DFT results

According to DFT-r2SCAN, the cadmium zinc vanadium oxide CdZnV$_{4}$O$_{12}$ (P$\bar{1}$) has a formation enthalpy of -2.31 eV/atom.

According to DFT-PBEsol, the Ag-Cu-Sn compound AgCuSn$_{2}$ (P$\bar{3}$m1) has a B$_{0}$ of 82 GPa.

According to DFT-r2SCAN, Zn$_{2}$Na$_{2}$TeO$_{6}$ (C222$_{1}$) has a density ρ of 4.98 g/cm^3, an E$_{compound}$ − E$_{competing}$ phases of 10 meV atom⁻¹ and a cohesive energy E$_{c}$ of 3.81 eV/atom.

At the DFT-r2SCAN level, Ca3Zn4Si2 (C2) (no spin) shows a formation enthalpy of -0.40 eV/atom.

At the DFT-PBE level, the Sm-Rh-Sn compound SmRh$_{2}$Sn (Fm$\bar{3}$m) shows a density ρ of 10.34 g/cm^3 and a total density of states (TDOS) at E$_{F}$ of 1.24 per eV per atom.

According to WC, CsCl-type ZnY has a calculated band-gap energy of 0.00 eV. Experimentally, it has a band gap of 0 eV (a metal, no gap).

According to DFT-r2SCAN, BaSiB$_{2}$O$_{6}$ (Cc) has a density ρ of 4.26 g/cm^3 and a cohesive energy E$_{c}$ of 6.53 eV/atom.

At the a fit to the RPA's screening (on r²SCAN's bands) level, β-NaFeO2-type zinc germanium dinitride shows a screening parameter of 1.42 Å⁻¹.

At the DFT-r2SCAN level, ScZr7Co16In8 (R3m) shows a density ρ of 8.40 g/cm^3, an E$_{compound}$ − E$_{competing}$ phases of 105 meV atom⁻¹, a cohesive energy E$_{c}$ of 4.53 eV/atom and a total density of states (TDOS) at E$_{F}$ of 0.36 per eV per atom.

According to DFT-PBE, NbTa$_{2}$CN$_{2}$ (Pm) has a volume per atom of 11.8 Å³/atom.

According to DFT-r2SCAN, rhodium(III) oxide hydroxide (RhO(OH)) (R3m) has a calculated min. direct gap of 1.88 eV.

At the phonons alone in r²SCAN, at 300 K level, ScCoAl5 (P4/mmm) shows an electron mean free path λ at 300 K (r2SCAN) of 16.2 nm.

According to DFT (LDA), the rubidium tin arsenide RbSnAs (P6$_{3}$mc) has a lowest zone-centre optic mode frequency (negative when imaginary) of 37.93 cm-1.

At the HSE06+D3 level, the silver technetium iodide Ag$_{2}$TcI$_{6}$ (R$\bar{3}$) shows a formation enthalpy of -0.25 eV/atom.

According to PBE+D3(BJ), a 2D sheet of GaInSeTe (untwisted bilayer, Se facing a hollow of the other layer) has an interlayer binding energy E$_{b}$ of the two sheets of 0.297 J/m2.

According to r²SCAN+U, FeTi2O5 (P1) has a maximum on-site magnetic moment of 3.39 μ_B, a magnetisation μ$_{0M}$ of 0.00 T and an energy by which FM order is favored over the best competing order of -19 meV per magnetic atom.

According to PET-OMat-S (machine-learned potential), inverse perovskite InSc$_{3}$N has a lowest zone-centre optic mode frequency (negative when imaginary) of 146.6 cm-1.

According to HSEsol, CuSrBaO$_{2}$Br (R3m) has a calculated widest band gap in the vicinity of the Fermi level of 4.004 eV and a calculated HOMO-LUMO gap of 4.004 eV.

According to r²SCAN with the coupling to phonons, the potassium copper selenide KCu$_{4}$Se$_{3}$ (P4/mmm) has a Sommerfeld constant γ from r2SCAN of 9.47 mJ/(mol K²).

According to DFT-PBEsol, monoclinic lanthanum orthoniobate (pressure: 4 GPa) has a lattice constant a of 7.162 Å, a b lattice parameter of 11.24 Å, a c-axis lattice parameter of 5.105 Å, a density ρ of 6.222 g/cm^3, an average distance from each atom to its closest neighbor of 1.969 Å and a shortest La–neighbor distance in the first coordination shell of 2.401 Å. As measured, LaNbO4 (C2/c) has a = 7.358, b = 11.538, c = 5.213 Å (single crystal, single-crystal X-ray diffraction, on the paper's own axes). As measured, LaNbO4 (monoclinic, C2/c) at ambient pressure has a density of 5.906 g/cm³ (powder, X-ray density, XRD unit cell).

According to DFT-HSE06, As2Te12Cl4 (C2) has a calculated min. direct gap of 1.16 eV.

At the DFT-PBE level, the molybdenum iridium boride MoIrB (P$\bar{6}$2m) shows a volume per atom of 12.1 Å³/atom.

According to DFT-r2SCAN, the cesium cadmium niobium telluride CsCdNbTe$_{4}$ (I$\bar{4}$) has a net magnetic moment μ of 0.00 μB per atom.

At the r²SCAN+U level, the scandium vanadium oxide Sc$_{2}$V$_{5}$O$_{8}$ (P2) shows a density ρ of 4.86 g/cm^3.

According to r²SCAN+rVV10, α-ditantalum carbide has a net magnetic moment μ of 0.00 μB per atom.

According to r²SCAN+rVV10, the potassium sodium hydride KNa$_{2}$H$_{3}$ (C2/m) has a volume per atom of 16.4 Å³/atom.

At the r²SCAN+rVV10 level, potassium tetrathioantimonate (K$_{3}$SbS$_{4}$) (I$\bar{4}$3m) shows a density ρ of 2.72 g/cm^3, an E$_{compound}$ − E$_{competing}$ phases of 6 meV atom⁻¹ and a cohesive energy E$_{c}$ of 3.31 eV/atom.

At the DFT-r2SCAN level, the Li-Mg-In compound LiMg$_{2}$In (Fm$\bar{3}$m) shows a photon-energy span of the hyperbolic band of 0.00 eV, a L* colour parameter of 91 and a lowest principal plasma energy of 4.34 eV.

According to r²SCAN+rVV10, beta-zirconium nitride bromide has a density ρ of 5.48 g/cm^3, an E$_{compound}$ − E$_{competing}$ phases of -190 meV atom⁻¹ and a cohesive energy E$_{c}$ of 6.03 eV/atom.

According to PET-OMAD-S (machine-learned potential), disilicon dinitride oxide (Si$_{2}$N$_{2}$O) (Cmc2$_{1}$) (pressure: 8 GPa) (remark: without LO-TO splitting) has a maximum zone-center phonon frequency (no LO-TO splitting) of 1060 cm-1.

According to VASP (PBEsol), GaAs, doped with 10^16.4 cm⁻³ C, grown at 500 °C with anion share 0.2 and 10^−1 bar of hydrogen, annealed at 400 °C has a log10 of the hole concentration in cm⁻³ of 16.60, a log₁₀(solubility/cm⁻³) of 10.78 and a dopant supersaturation of 0.864 eV.

At the DFT-PBE level, YEr$_{2}$O$_{4}$I (Cmcm) shows a volume per atom of 17.7 Å³/atom.